Simulation summary

YFe<sub>2</sub>AlC in Cmcm, no. 63 by DFT (r2SCAN) → computed bandgap energy 0.00 eV
Yb<sub>2</sub>RhRuO<sub>6</sub> in C2/m, no. 12 by hybrid DFT (HSE06) → computed bandgap energy 1.46 eV
CaLaAg2 in Fm-3m by DFT (r2SCAN) → computed bandgap energy 0.00 eV
MgTe in Fm-3m, +3% biaxial strain in the (111) plane by hybrid DFT (HSE06) → computed bandgap energy 0.71 eV; vs observed: unstrained MgTe (F-43m): band gap = 3.67 eV (2 K)
C10H7I2NO3S in P-1 by r2SCAN+D3(BJ) → computed bandgap energy 2.59 eV
YHfTaO6 in P312 by r2SCANh → computed bandgap energy 5.60 eV
TiFeNiAl in F-43m, +3% biaxial strain in the (001) plane by DFT-LDA → computed bandgap energy 0.00 eV
C<sub>15</sub>H<sub>15</sub>F<sub>3</sub>N<sub>2</sub>O<sub>2</sub>S in P-1, no. 2 by hybrid DFT (HSE06) → computed bandgap energy 3.76 eV